Calculated properties

KNN (KNaNb2O6) in R3m was studied in r²SCAN (remark: without LO-TO splitting), where its top optical phonon equals 924 cm⁻¹. Within r2SCAN+U, Cs2 N4 Ni1 O12 in P-1 is found to have a magnetisation of 0.077 T. Within r²SCAN, K3Mo4O13F·3H2O in P-1 is found to have a field gradient Vzz (F) of 9.01 ×10²¹ V/m² and a field gradient's asymmetry (F) of 0.22. Within r²SCAN, Cu5 Mo4 O12 in C2/m is found to have a volume of 13 Å³ per atom. Cd5 Mg1 Se3 Te3 in P3m1 was studied in GGA-PBEsol, where its lowest optical phonon at the zone centre (negative if imaginary) equals 18.75 cm⁻¹, its mean lattice thermal conductivity at 300 K equals 3.494 W/(m K) and its mean lattice thermal conductivity at 300 K with a single isotope of each element equals 3.546 W/(m K). A (0001) slab of In1 O8 Rb1 W2 in P-3m1 was studied in r²SCAN, where its surface energy equals 0.2 J/m². praseodymium oxytelluride (Pr2O2Te) in I4/mmm was studied in HSE (remark: 4f levels left out), where its calculated band gap equals 2.4 eV. Experimentally, Pr2O2Te (I4/mmm) has an optical gap of 2.6 eV (roughly, at an unstated temperature, from a diffuse-reflectance Tauc plot, on a powder). Cr substituting for Fe in D019 Fe3Sn in P63/mmc (1 in 18) was studied in GGA-PBEsol, where its substitution energy equals 0.5 eV. Within r²SCAN, Al2 Bi5 O12 in C2/m is found to have a mean Bader charge (Bi) of 2.14 e, a mean Bader charge (Al) of 2.58 e and a mean Bader charge (O) of -1.32 e. Within r²SCAN, Au1 Fe4 Zr1 in F-43m is found to have a states at Fermi level with spin-orbit coupling of 0.35 per eV per atom. Within r²SCAN, As2 Ca1 Ga2 in P63/mmc (at 300 K) is found to have a cubic forces at classical thermal displacements percent of harmonic of 18, a four phonon percent of heat carrying phonons scattering of 7 and a tunnelling percent of conductivity of 2. Mobile electrons in As4 Cd1 Ga2 Sn1 in I-42m was studied in HSE06 + spin-orbit coupling, where its highest power factor over relaxation time (with a coefficient of at least 100 microvolt per K, 600 K) equals 2.2 ×10¹⁰ W/(m K² s) and its highest power factor over relaxation time (with a coefficient of at least 100 microvolt per K, 900 K) equals 4.7 ×10¹⁰ W/(m K² s). Within r²SCAN, Sn1 Y2 in Pnma is found to have a nearest neighbours (Y–Sn) of 3.15 Å. Within r2SCAN + spin-orbit coupling, electrons in ErAs in Fm-3m (remark: The undoped crystal's own electrons and holes change the coefficient by 10 μV/K or more up to 10²⁰ per cm³ at 300 K, up to 10²¹ at 600 K and up to 10²¹ at 900 K, and the second set's often at heavier doping and lower temperature too. Those values hang on the overlap, and on giving electrons and holes the same relaxation time. r2SCAN can close a real gap. In the DFT code and without spin-orbit coupling, HSE06 gives these bands no gap) is found to have a highest power factor over relaxation time (300 K) of 1.8 ×10¹⁰ W/(m K² s), a highest power factor over relaxation time (600 K) of 7.1 ×10¹⁰ W/(m K² s) and a highest power factor over relaxation time (900 K) of 15 ×10¹⁰ W/(m K² s). Mg4 Sc1 Zn5 in P4/mmm was studied in r²SCAN, where its plasma frequency equals 5.92 eV, its rms Fermi velocity equals 8.25 ×10⁵ m/s, its resistivity times mean free path equals 12.6 ×10⁻¹⁶ Ω m², its lowest plasma frequency equals 5.48 eV, its highest plasma frequency equals 6.13 eV and its resistivity times mean free path along best axis equals 12.5 ×10⁻¹⁶ Ω m². Within r²SCAN, Ba2 Br1 F3 in P-3m1 is found to have an electron density of states mass of 0.49 m_e, an effective density of conduction states at 300 K of 8.5e+18 per cm³, a distance to the next conduction band of 1.19 eV, a hole mass of 3.5 m_e, a hole density of states mass of 7.4 m_e and an effective density of valence states at 300 K of 5.1e+20 per cm³. Within r2SCAN with HSE06 band edges, a substitutional N impurity at the O site in Bi10 O24 Se3 in C2 (site 4c at 0.17 0.74 0.97) is found to have a transition level above valence band (+1/0) of 1.11 eV, a transition level below conduction band (+1/0) of 2.80 eV, a transition level above valence band (0/-1) of 1.23 eV and a transition level below conduction band (0/-1) of 2.68 eV. S vacancy in CaGa2S4 in Fddd (site 32h at 0.0 0.25 0.67) was studied in HSE (remark: further charges may be stable), where its transition level above valence band (+2/0) equals 1.77 eV, its transition level below conduction band (+2/0) equals 2.18 eV, its transition level above valence band (0/-1) equals 3.15 eV, its transition level below conduction band (0/-1) equals 0.80 eV, its transition level above valence band (-1/-2) equals 3.26 eV and its transition level below conduction band (-1/-2) equals 0.69 eV. Ag2 Ca1 Y1 in P4/mmm was studied in r²SCAN, where its mean Bader charge (Ca) equals 1.33 e, its mean Bader charge (Y) equals 1.57 e and its mean Bader charge (Ag) equals -1.45 e. Cu11 Ga1 in Cmmm was studied in r²SCAN, where its nearest neighbours (Cu–Cu) equals 2.52 Å and its nearest neighbours (Cu–Ga) equals 2.56 Å. Within GGA-PBEsol, Cd1 La2 N2 in I4/mmm is found to have a lowest optical phonon at the zone centre (negative if imaginary) of 95.15 cm⁻¹. Hole carriers in lanthanum oxyorthosilicate (La2SiO5) in P21/c was studied in r2SCAN + spin-orbit coupling, where its Seebeck coefficient at 300 K (doping 1e+18 per cm³) equals 602 μV/K, its Seebeck coefficient at 300 K (doping 1e+19 per cm³) equals 405 μV/K, its Seebeck coefficient at 300 K (doping 1e+20 per cm³) equals 215 μV/K and its Seebeck coefficient at 300 K (doping 1e+21 per cm³) equals 66 μV/K. I7 Na2 Rb1 Sn2 in Imm2 was studied in r2SCAN+rVV10, where its mean Bader basin volume (Rb) equals 35.6 Å³, its mean Bader basin volume (Na) equals 10.0 Å³, its mean Bader basin volume (Sn) equals 24.6 Å³ and its mean Bader basin volume (I) equals 53.2 Å³. Within r²SCAN, NbCoNiGa in F-43m is found to have a volume of 13 Å³ per atom. Within r²SCAN, a Co2Si/BeTe(001) Schottky contact is found to have an interface energy of 1.80 J/m². Within r²SCAN, a (010) slab of As1 P1 Si1 Zn1 in Cc (top layer ZnAs, then SiP) is found to have an empty surface states below conduction bottom of 0.65 eV and a tensile surface stress averaged over directions of 0.8 N/m. Al2 Ge1 N4 Zn1 in I-42m was studied in an optimally tuned hybrid with spin-orbit coupling, where its calculated band gap equals 4.7 eV. Within r2SCAN+rVV10, Br3 Cs1 Li1 Tl1 in P21/m is found to have a hole mass (along b) of 3.3 m_e, a hole mass (at 15° from [101]) of 5.2 m_e and a hole mass (at 17° from [10−1]) of 19 m_e. Within r²SCAN, Ba2Pd3AuSn4 in P-4m2 is found to have a mean Bader basin volume (Ba) of 26.3 Å³, a mean Bader basin volume (Pd) of 24.2 Å³, a mean Bader basin volume (Au) of 26.3 Å³ and a mean Bader basin volume (Sn) of 24.3 Å³. Within r²SCAN, Cr1 Pt9 Sb2 in P4/mmm is found to have a states at the Fermi level of 0.49 per eV per atom. A random mixed crystal of ZrSi0.25Ge0.75O4 in I41/a was studied in HSE, where its calculated band gap equals 5.8 eV. Within r2SCAN+rVV10, F9 O1 Re1 Sb1 in P21/c is found to have a sizes of spin moments (with spin-orbit coupling, Re) of 0.33 μB.